Experimental results

- Cu2HgI4 (P-42m, 7 atoms per cell, diffraction): conventional cell volume (experimental) 227 Å³
- CdH9C4N2Cl3O (P21/c, Z = 4, 293 K, diffraction): conventional cell volume (experimental) 1010 Å³
- HoH2 (Fm-3m, Z = 4, diffraction): conventional cell volume (experimental) 138 Å³
- CuH10SO9 (P-1, Z = 2, diffraction): conventional cell volume (experimental) 366 Å³
- LaPt5 (P6/mmm, Z = 1): conventional cell volume (experimental) 110 Å³
- Ge3Bi2Te6 (trigonal, R-3m, hexagonal axes, Z = 3, XRD): conventional cell volume (experimental) 990 Å³
- CoP (Pnma, 8 atoms per cell, diffraction): conventional cell volume (experimental) 93 Å³
- AlN (wurtzite, P63mc, 4 atoms per cell, bulk macrocrystals): conventional cell volume (experimental) 42 Å³
- Sm2O3 (cubic C-type (bixbyite), Ia-3, 80 atoms per cell): conventional cell volume (experimental) 1300 Å³
- YGa2 (P6/mmm, 3 atoms per cell): conventional cell volume (experimental) 63 Å³
- CsCl (cP2, Pm-3m, Z = 1): conventional cell volume (experimental) 70 Å³
- Sc3B2Rh5 (P4/mbm, Z = 2, diffraction): conventional cell volume (experimental) 274 Å³
- CdEu (CsCl type, Pm-3m, Z = 1): conventional cell volume (experimental) 62 Å³
- KMnF3 (cubic perovskite, Pm-3m, 5 atoms per cell, X-ray diffraction): conventional cell volume (experimental) 73 Å³
- RbC4O3N2H4Br (P21/c, 60 atoms per cell, 293 K, diffraction): conventional cell volume (experimental) 809 Å³
- H8C3NO3 (P21, Z = 4, 293 K, diffraction): conventional cell volume (experimental) 495 Å³